r2SCAN run on lutetium magnesium selenide Lu2MgSe4 [Fd-3m] finished: shear modulus = 23 GPa, elastic modulus = 61 GPa
PBEsol run on Ca2Zn3Al intermetallic [Cm] finished: enthalpy of formation = -0.29 eV per atom
r2SCAN run on LaCu3Al2 [Cmmm] finished: number of electrons in occupied 5d states per La atom = 2.5, DOS-weighted average of E − EF over occupied La 5d states = -2.27 eV, number of electrons in occupied 4f states per La atom = 0.2, DOS-weighted average of E − EF over occupied La 4f states = -1.95 eV, number of electrons in occupied 3d states per Cu atom = 9.7, DOS-weighted average of E − EF over occupied Cu 3d states = -3.25 eV
r2SCAN run on Ag5S4Sb [Immm] finished: number of electrons in occupied 4d states per Ag atom = 9.8, Ag 4d-band center vs. VBM (occupied states) = -4.22 eV, number of electrons in occupied 5s states per Sb atom = 1.9, Sb 5s-band center vs. VBM (occupied states) = -9.01 eV, number of electrons in occupied 5p states per Sb atom = 2.2, number of electrons in occupied 3p states per S atom = 4.9
PBEsol run on Se2Si [I-42d] finished: average volume per atom = 25.5 Å³/atom; vs experiment: Se2Si (Ibam): volume 28.28 Å³/atom (diffraction)
r2SCAN run on VCo4Al5 intermetallic [P4/mmm] finished: shear modulus = 117 GPa, elastic modulus = 281 GPa, Poisson coefficient = 0.20, D_calc = 5.81 g/cm³, hydrostatic bulk modulus = 154 GPa, universal anisotropy index (5G_V/GR + KV/KR − 6) = 0.62
r2SCAN with HSE06 band edges run on crystalline HfZrC2 on amorphous HfO2 with 4.5 O/nm² between them (remark: a learned potential made the glass; doubtful) finished: barrier height ΦBp = 4.594 eV
r2SCAN run on Y2Cr2C3 [C2/m], (20-1) surface, ending in Y over C finished: workfunction = 3.21 eV